Measured properties

Q: What cell volume has been measured for Zn (hexagonal, P63/mmc, 2 atoms per cell)?
A: 32 Å³.

Q: What cell volume has been measured for InAsF6 (R-3, hexagonal axes, 24 atoms per cell, powder X-ray diffraction)?
A: 393 Å³.